First-principles data

1. NiSe, thin (112̄0)-oriented layer, with a thickness of about 10 Å: PBE+D2 E_vac − EF 4.93 eV
2. B2 NaCl (Pm3̄m, #221): GW (G0W0@PBE) calculated E_gap 6.57 eV; vs experiment: NaCl (cubic, Fm-3m): band gap 8.8 eV
3. orthorhombic ordered Zr₀.₅Ti₀.₅O₂ (Pmma, #51): GW (G0W0@PBE) calculated E_gap 3.63 eV; vs experiment: Zr0.5Ti0.5O2 (alloy, Pbcn): band gap 3.65 eV (diffuse reflectance at room temperature)
4. 4H-SrMnO₃ (P6₃/mmc, #194): r2SCAN+U heat of formation -2.55 eV/atom
5. Zr2TaC2N (P-3m1): SevenNet-l3i5 (machine-learned potential) lowest q = 0 optical phonon frequency ν_opt (minus sign if imaginary) 95.63 cm^-1
6. LuHBr (R-3m): r2SCAN+rVV10 isolated-layer ionization energy IE (work function if metallic) 2.92 eV, vacuum potential step across an isolated monolayer 0.00 eV, calculated band gap increase from bulk to freestanding monolayer 0.00 eV, net magnetic moment per unit area of a freestanding monolayer 0 μB per nm², energy per unit area required to peel a layer from the bulk 15.5 meV/Å²
7. cubic HfRu₃ (Pm3̄m, #221): LAK N(E) within ~0.2 eV of EF 1.100 states/eV per atom, average vF 4.733 10⁵ m/s
8. orthorhombic KMnI₃ (Pnma, #62): r2SCAN+U heat of formation -1.19 eV/atom
9. trigonal ordered In₀.₅Al₀.₅P (P3m1, #156): PET-OMAD-S (machine-learned potential) heat of formation -0.36 eV/atom
10. tetragonal ZrNi₂Si₂ (I4/mmm, #139): DFT (r2SCAN) N(E) within ~0.2 eV of EF 0.540 states/eV per atom
11. cubic RbPbBr3 (Pm-3m): r2SCAN+rVV10 highest hole effective mass in any crystal direction 0.17 m_e, vertical energy spacing from the valence band edge to the next band below 1.87 eV, minimum CB to CB+1 separation ΔE_min around the CBM 0.00 eV, smallest energy separation to the next band among states near the valence band maximum 1.77 eV
12. wurtzite CdS (P63mc), at 2 GPa: PET-OMat-S (machine-learned potential) mean κ_lat (T = 300 K) 13.09 W m⁻¹ K⁻¹, lattice thermal conductivity perpendicular to the c axis at 300 K 12.39 W m⁻¹ K⁻¹, lattice thermal conductivity parallel to c (300 K) 14.47 W m⁻¹ K⁻¹, isotropic average of the lattice thermal conductivity tensor at 300 K in the absence of isotopic disorder 13.76 W m⁻¹ K⁻¹; vs experiment: CdS (P63mc) at ambient pressure: thermal conductivity 0.2 W/(cm K) (300 K); CdS (greenockite, P63mc) at ambient pressure: thermal conductivity 14 W/(m K) (in the basal plane); CdS (wurtzite, P63mc) at ambient pressure: thermal conductivity 0.2 W/(cm K) (along c)
13. tetragonal TlCd (P4/mmm, #123): DFT (LDA) atomic volume 23.7 Å³ per atom
14. rhombohedral Bi₂TeSeS (R3m, #160): hybrid DFT (HSE06) calculated smallest direct gap 1.13 eV
15. tetragonal BeZnS₂ (P4̄m2, #115): LDA (VWN) effective mass of electrons 0.40 m_e
16. hexagonal VNbN₂ (P6̄m2, #187): revPBE N(E) within ~0.2 eV of EF 0.318 states/eV per atom, average vF 3.043 10⁵ m/s